DFT results

Formula	Space group	System	Functional	Cell volume per atom [A^3/atom]	measured
Sr5GeP2	P2_1/c, #14	-	r²SCAN	33.1	-
NiAlMo8Ti2	P-1, #2	at 3 GPa	EAM (force field)	15.5	-
Ni3Si	Pm-3m	-	r²SCAN	10.4	-
Ga3AgP2Se2	P-4m2, #115	-	GGA-PBEsol	22.1	-
ScRb3Cl6	Fm-3m, #225	-	r²SCAN	33.9	volume = 30.52 Å³/atom (293 K, diffraction)
Al2La6O	Fm-3m, #225	+1.5% uniaxial strain along [110]	HISS	29.7	-
NaSrHf7O16	P1	-	PBE0	12.5	-
Ca2MnTiO6	P21/c	-	r2SCAN+U	10.7	-
In2AlN2As	P3m1	-	r2SCAN+SOC	17.5	-
Pa4Y3C10	C2/m, #12	-	r²SCAN	15.1	-
C7H7ClN2S	P-1, #2	at 2 GPa	PET-OMAD-S+D3(BJ) (machine-learned potential)	9.5	C7H7ClN2S (P-1) at ambient pressure: volume = 11.51 Å³/atom (100 K, diffraction)
tetragonal V5Si3	-	-	HSE	12.6	volume = 13.21 Å³/atom (diffraction)
PtSrSi2	Cmcm, #63	-	r²SCAN	20.0	-
RbFr2SbBr6	Fm-3m, #225	-	r2SCAN+rVV10	42.1	-
GeHf5N8	F-43m	-	GGA-PBEsol	12.5	-
LiNbO3-type TiNiO3	-	-	r2SCAN+U	10.1	TiNiO3 (R-3): volume = 10.08 Å³/atom (diffraction)
Sc4S4TeSe	C2/m, #12	-	GGA-PBEsol	23.1	-
Mn2AgTl3Br9	P-3m1, #164	-	r2SCAN+U+rVV10	29.3	-
RhW2	I4/mmm, #139	-	r²SCAN	15.1	-
In2S	Cmcm, #63	-	GGA-PBEsol	23.9	-
AlZnPt2Ni2Ti2	P-4m2, #115	-	r²SCAN	13.8	-
Ag3SiTe4	I-42m, #121	-	r²SCAN	30.5	-
PtCdCl6	P-31c, #163	-	r2SCAN+rVV10	24.8	-
ZrLi2Se2S	Immm, #71	-	r²SCAN	19.7	-